Na2Pb(CO3)2 [No. 148] | r2SCAN | Vzz at the C nucleus 3.02 ×10²¹ V/m² | quadrupole asymmetry parameter for carbon 0.00 | Vzz at the O nucleus -12.5 ×10²¹ V/m² | quadrupole asymmetry parameter for oxygen 0.93 | magnitude of the O quadrupole coupling constant 7.75 MHz | highest zero-field quadrupole resonance frequency of the O nuclei 2.07 MHz
rock-salt YTe | r2SCAN+rVV10 | B0 69 GPa [observed: bulk modulus = 67 GPa (powder, high-pressure energy-dispersive XRD)]
ScNiRuSn [No. 216] | r2SCAN | unscreened Drude plasma frequency ħω_p 3.75 eV | energy of the lowest plasmon mode 14.52 eV | solar absorptance αs (opaque) 50 % | visible transmittance T_vis at a film thickness of 10 nm 26 % | avg. Im ε_inter for λ from 800 to 2500 nm 23
BiInS2 [No. 11] | r2SCAN | volumetric mass density 5.97 g/cc | energy relative to the most stable decomposition products 19 meV/atom | cohesive energy 3.20 eV atom⁻¹
KSiF5 [No. 44] | r2SCAN | formation energy per atom -3.37 eV atom⁻¹
chalcopyrite AgGaS2 [I-42d], -0.8% biaxial strain in the (110) plane | r2SCAN | hole conductivity effective mass (directional harmonic mean) 0.539 m₀ | strain energy 1.011 meV/atom | mean biaxial stress (tension positive) -0.861 GPa
Y2MgIn3 [No. 69] | r2SCAN | B0 62 GPa
Cu4CdZnGe2O8 [No. 57] | r2SCAN | mean atomic volume 11.7 Å3/atom
Ge3Si2O(PO4)6 [No. 163], 300 K | r2SCAN | median mean free path of heat carriers 22 nm | median velocity of the phonons responsible for heat conduction 3.6 km s⁻¹ | median τph (heat carriers) 7.4 ps
MgBr2 (0001) on top of RbLaSe2 (0001) | r2SCAN+rVV10 with HSE06 band edges | valence band step from the substrate to the film -5.13 eV | conduction band step from the substrate to the film -2.54 eV
RbKAuSb [Pmmn] | r2SCAN+rVV10 | calculated EP at the smallest direct gap 0.35 eV
Cs2AgHgCl5 [No. 36] | r2SCAN+rVV10 | avg. Bader charge (Cs) 0.86 e | avg. Bader charge (Ag) 0.56 e | avg. Bader charge (Hg) 0.94 e | avg. Bader charge (Cl) -0.64 e
RbCaBrCl2 [No. 123] | r2SCAN+rVV10 | electron density-of-states effective mass 0.41 m₀ | electron effective density of states (Nc) at 300 K 6.5e+18 cm^-3 | energy difference between the first and second conduction bands 0.44 eV | hole effective mass mh* 2.0 m₀ | valence-band density-of-states effective mass 5.1 m₀ | effective valence band density of states (300 K) 2.9e+20 cm^-3
a-ZrSiO4, Fe incorporated on the Si site (Fe_Si), average over sites | HSE06 (remark: this method missed its lab check; a learned potential made the glass; only 2 of 6 sites gave a value) | vertical trap level above the valence band edge for q = 0 → +1 -0.20 eV | 0 → +1 charge transition level below the conduction band bottom, atoms fixed in the relaxed structure of charge state 0 5.87 eV | vertical trap level above the valence band edge for q = -3 → -2 3.96 eV | -3 → -2 charge transition level below the conduction band bottom, atoms fixed in the relaxed structure of charge state -3 1.54 eV
LaCoSi2 [No. 63] | r2SCAN (remark: The state that began with all its spins parallel has lost its moments, and lies 2.5 meV per spin above this order in r2SCAN, which is far less than parallel spins do in the model. So its spins don't follow the model, and none of these values can be relied on) | mean combined spin moment of each Co atom and the polarization it induces 0.48 μ_B
SeS [No. 5] | HSE06 | calculated direct gap Eg^dir 2.48 eV | calculated SOC-corrected band gap 2.38 eV
BaPdGa6 [P4/mmm] | HSE06 (remark: doubtful: it includes the strain energy of another functional's geometry) | formation energy per atom -0.53 eV atom⁻¹
Ir2S3 [Pbcn] | r2SCAN+rVV10 | volumetric mass density 10.19 g/cc | cohesive energy 5.40 eV atom⁻¹ [observed: density = 10.2 g/cm³, cohesive energy = 5.06 eV per atom]
ZrCuGeAs [No. 129] | r2SCAN | rms vibrational amplitude of arsenic in the c direction at 298 K 0.077 Å | rms vibrational amplitude of arsenic in a direction perpendicular to c at 298 K 0.065 Å
Sr2Pd [No. 62] | r2SCAN | minimum strontium–palladium bond distance d_min 3.11 Å
C8H17N5O5Zn [C2] | r2SCAN+rVV10 shifted to the HSE06 gap | refractive index in the long-wavelength limit 1.61 | high-frequency relative permittivity 2.61 | refractive index at a wavelength of 589 nm 1.63 | Δn (long-wavelength limit) 0.110 | birefringence at 589 nm 0.116 | Abbe number Vd 61
Sr5As2 [No. 15] | r2SCAN+rVV10 | cohesive energy 3.18 eV atom⁻¹ | volumetric mass density 3.82 g/cc
Zr3Pt4Sb4(102) surface [No. 121] | r2SCAN | electron work function 4.08 eV
Fe13Co2 [No. 12] | r2SCAN | maximum local magnetic moment 2.86 μ_B | saturation magnetization 2.54 T | abs((N_↑ − N_↓)/(N_↑ + N_↓)) at EF 63 % | energy by which FM order is favored over the best competing order 106 meV per magnetic atom
MgAu8Al2 [C2/m] | r2SCAN | calculated SOC-corrected band gap 0.00 eV
Nb2MoWSe8 [No. 6], -1% isotropic strain within the (001) plane | GFN1-xTB (tight binding) (remark: doubtful: it relaxed to a cell whose proportions differ from the given one's by over 8%) | DOS within ~0.4 eV of EF 0.606 states/eV per atom | strain energy 1.319 meV/atom | mean biaxial stress (tension positive) -1.485 GPa
CuGeO3 [No. 14], 600 K | r2SCAN | frequency ω at which the normalized cumulative κL of 100 nm grains reaches 50% 93 cm^-1 | frequency ω at which the normalized cumulative κL of 100 nm grains reaches 90% 270 cm^-1
Cmc21 Zn2PN3(100) on Cmcm Ta3N5(110) | r2SCAN+rVV10 with HSE06 band edges | valence band step from the substrate to the film -0.0278 eV | conduction band step from the substrate to the film 1.95 eV
Sr2Au7Ga [No. 115] | r2SCAN | avg. Bader charge (Sr) 1.49 e | avg. Bader charge (Au) -0.50 e | avg. Bader charge (Ga) 0.51 e
BaMo6Te6 [No. 174] | r2SCAN+rVV10 | real relative permittivity (n² − k²) at 633 nm 16 | imaginary part of the dielectric function at 633 nm 9.6
FeCu2Al4 [No. 139] | r2SCAN | formation energy per atom -0.18 eV atom⁻¹
Fr2TlYBr6 [No. 225] | r2SCAN+rVV10 | avg. Bader charge (Fr) 0.89 e | avg. Bader charge (Tl) 0.68 e | avg. Bader charge (Y) 2.07 e | avg. Bader charge (Br) -0.76 e